{"compound": "CuC4N3", "space_group": "Ima2", "method": "GAM", "remark": "doubtful", "electron effective mass [m_e]": 2.25}
{"compound": "In3PAs2", "space_group": "P21", "system": "Mg substituting for In (site 2 of 3), 1 in 12", "method": "HSE06", "calculated largest energy gap near the Fermi level [eV]": 0.800, "calculated highest occupied to lowest unoccupied eigenvalue gap [eV]": 0.000, "experiment": "undoped In3PAs2 (alloy, F-43m): band gap = 0.7 eV (0 K, transmission edge and photoluminescence)"}
{"compound": "Mn-Sn compound Mn5Sn", "space_group": "Cmmm, orthorhombic", "method": "PBEsol", "longitudinal acoustic velocity (polycrystalline average) [km/s]": 6.175, "speed of sound (shear waves, polycrystal) [km/s]": 3.449, "θD from elastic constants [K]": 495.9}
{"compound": "Au(111) in contact with Mo2N(100)", "method": "r²SCAN+rVV10", "separation work [J m⁻²]": 2.76, "adhesion work (no more than twice the surface energy of the metal) [J m⁻²]": 2.45, "Young contact angle θY [deg]": 0, "interfacial distance [Å]": 2.39}
{"compound": "Fe2B(001)/NbAs(001) junction", "method": "r²SCAN+rVV10", "d_min (film–substrate) [Å]": 2.22}
{"compound": "Mg5AgAu4", "space_group": "P4/mmm", "method": "r2SCAN", "plasma energy ħω_p [eV]": 8.13, "root-mean-square Fermi velocity [×10⁵ m/s]": 13.0, "ρλ [×10⁻¹⁶ Ω m²]": 9.99, "min. plasma freq. [eV]": 8.04, "plasma frequency along the direction where it is highest [eV]": 8.17, "ρλ product along the best axis [×10⁻¹⁶ Ω m²]": 9.68}
{"compound": "talc-1A (Mg3Si4O10(OH)2)", "method": "r²SCAN and r²SCAN+rVV10", "electronic part of the relative permittivity (εel)": 2.50, "ionic dielectric constant ε_ion": 2.79, "real part of the refractive index": 1.58, "birefringence Δn": 0.043, "reflectivity below the band gap": 0.050, "optical polarizability [Å³ per formula unit]": 17.6, "experiment": "refractive index = 1.58 (talc, at 589 nm, single value for birefringent mineral), size of the birefringence = 0.05 (talc, at 589 nm, mean birefringence)"}
{"compound": "Ag2ZrF7 (silver zirconium fluoride)", "space_group": "C2/c, monoclinic", "method": "r2SCAN", "remark": "elastically unstable", "volumetric mass density [g/cm3]": 6.08}
{"compound": "BeS(100) on top of Zn3P2(001)", "method": "r²SCAN+rVV10 with HSE06 band edges", "valence band lineup (BeS measured from Zn3P2) [eV]": -2.40, "conduction band lineup (BeS measured from Zn3P2) [eV]": 0.506}
{"compound": "Ti2VSe4", "space_group": "Cm", "method": "r2SCAN", "single-crystal elastic constant C44 [GPa]": 49.1, "single-crystal elastic constant C55 [GPa]": 40.6, "single-crystal elastic constant C66 [GPa]": 47.0, "single-crystal elastic constant C15 [GPa]": -11.4, "single-crystal elastic constant C25 [GPa]": 9.6, "single-crystal elastic constant C35 [GPa]": 8.3}
{"compound": "Pt-Ni compound Pt3Ni", "space_group": "I4/mmm, tetragonal", "system": "(100) facet, d_slab = 3.8 Å", "method": "PBEsol+DMFT", "largest paramagnetic-state d-shell local moment at long times [μ_B]": 0.653, "maximum equal-time d-shell moment [μ_B]": 1.058}
{"compound": "Ho-Ni-Sn compound HoNiSn2", "space_group": "Pnma, orthorhombic", "system": "recoil-free γ-ray resonance absorption by tin-119", "method": "r2SCAN", "average isomer shift relative to CaSnO3 or SnO2 [mm/s]": 1.93}
{"compound": "Si0.77B0.18H0.05 glass (mass density 2.435 g cm⁻³)", "method": "r²SCAN+rVV10", "remark": "a learned potential made the glass", "glass-limit thermal conductivity at room temperature from Cahill's formula [W/(m K)]": 1.2, "Cahill-Pohl lower limit to the thermal conductivity at high T [W/(m K)]": 1.5, "longitudinal acoustic velocity [km/s]": 8.12, "transverse speed of sound [km/s]": 4.59}
{"compound": "LiTlMnI4 (lithium thallium manganese iodide)", "space_group": "I-4, tetragonal", "method": "r²SCAN+U+rVV10", "antiferromagnetic-to-paramagnetic transition temperature [K]": 2.1, "magnetic transition temperature from mean-field theory (MFT) [K]": 3.4, "Weiss constant θ [K]": -7.6, "magnon bandwidth W [meV]": 0.56, "largest spin-wave velocity [km/s]": 0.37, "magnon velocity (minimum) [km/s]": 0.17}
{"compound": "KTa2Te4 (potassium tantalum telluride)", "space_group": "C2/m, monoclinic", "method": "r²SCAN+rVV10", "V/N [Å³/atom]": 29.5}
{"compound": "Si", "system": "pair made of a substitutional B dopant and interstitial Co", "method": "HSE06", "association energy for B_Si[-1] + Co_i[+1] ⇌ (B_Si-Co_i)[0] (energy released on pairing) [eV]": 0.45}
{"compound": "WMoSe2S2", "space_group": "P-6m2", "system": "W vacancy", "method": "r²SCAN+rVV10 with HSE06 band edges", "remark": "further charges may be stable", "trap level Et − Ev (-2/-1) [eV]": 0.60, "trap depth Ec − Et (-2/-1) [eV]": 0.66}
{"compound": "Er2Te5O13", "space_group": "P-1, triclinic", "method": "r²SCAN+rVV10", "electron effective mass me* at 14° to [01−1] [m_e]": 0.85, "electron effective mass me* at 17° to [110] [m_e]": 1.4, "electron effective mass me* at 24° to [1−1−1] [m_e]": 1.9}
{"compound": "Cu3VO4 (copper vanadium oxide)", "space_group": "I-42m, tetragonal", "system": "(001) facet, terminated by a half-occupied layer of Cu over 2 O", "method": "r2SCAN", "shift of the outer Cu atoms toward the vacuum, relative to the slab midplane [Å]": -0.78}
{"compound": "La2Rh3Si5 (lanthanum rhodium silicide)", "space_group": "Ibam, orthorhombic", "method": "r2SCAN", "remark": "without LO-TO splitting", "highest optical phonon frequency at Γ [1/cm]": 369}
{"compound": "TlGeSbI6", "space_group": "P312", "method": "HSE06", "calculated minimum direct band gap [eV]": 2.183}
{"compound": "AuAsSe", "space_group": "Cm, monoclinic", "method": "r²SCAN+rVV10", "width of the energy range where the principal components of Re ε differ in sign [eV]": 0.01, "average imaginary part of the interband relative permittivity (800–2500 nm)": 18}
{"compound": "alpha-Bi2SeO5", "space_group": "Aem2", "system": "+1.8% shear strain between [001] and [100]", "method": "rVV10", "electron effective mass [m_e]": 0.63}
{"compound": "MgB4O7", "space_group": "Cmcm", "method": "r²SCAN shifted to the HSE06 gap", "long-wavelength index of refraction": 1.67, "electronic part of the relative permittivity (εel)": 2.79, "real part of the complex refractive index at 589 nm": 1.68, "long-wavelength refractive-index anisotropy": 0.017, "589 nm birefringence": 0.018, "Abbe number": 110}
{"compound": "RbKBeSiSe4", "space_group": "F222, orthorhombic", "method": "HSE06", "calculated smallest valence-to-conduction band separation at the same k-point [eV]": 3.74}
{"compound": "Zn0.2Sn0.2O0.6 glass", "system": "Hf replacing Sn, site-averaged", "method": "r2SCAN", "remark": "the same calculation in HSE06 failed its lab check; a learned potential made the glass", "trap level Et − Ev (0/+1) [eV]": 0.01}
{"compound": "CsPHS3", "space_group": "Cm, monoclinic", "method": "r²SCAN+rVV10", "me*[010] [m_e]": 0.41, "electron m* at 7° relative to the a axis [m_e]": 0.45, "electron effective mass at 7° from c* [m_e]": 2.4}
{"compound": "ZnCo3O7 (zinc cobalt oxide)", "space_group": "R-3, rhombohedral", "method": "r²SCAN+U", "Weiss constant θ [K]": -65}
{"compound": "Fe2B(101)/ZnSe(110) junction", "method": "r²SCAN+rVV10", "remark": "this method failed a lab check: work of separation", "ideal work of separation (W_sep) [J m⁻²]": 1.33}
{"compound": "Zr4O7(O2)", "space_group": "P1", "method": "r2SCAN", "calculated Kane energy at the minimum direct band gap [eV]": 0.25}
{"compound": "LaAuO3 (lanthanum gold oxide)", "space_group": "P2_1/m, monoclinic", "method": "r2SCAN", "V/N [Å³/atom]": 15.8, "experiment": "LaAuO3 (Pbcm): volume = 15.02 Å³/atom (diffraction)"}
{"compound": "bilayer with BiTeI on top of HfSeS", "method": "r²SCAN+rVV10", "binding energy per unit area [meV Å⁻²]": 11.7, "interlayer distance [Å]": 3.51, "interface dipole potential step [eV]": -0.0435}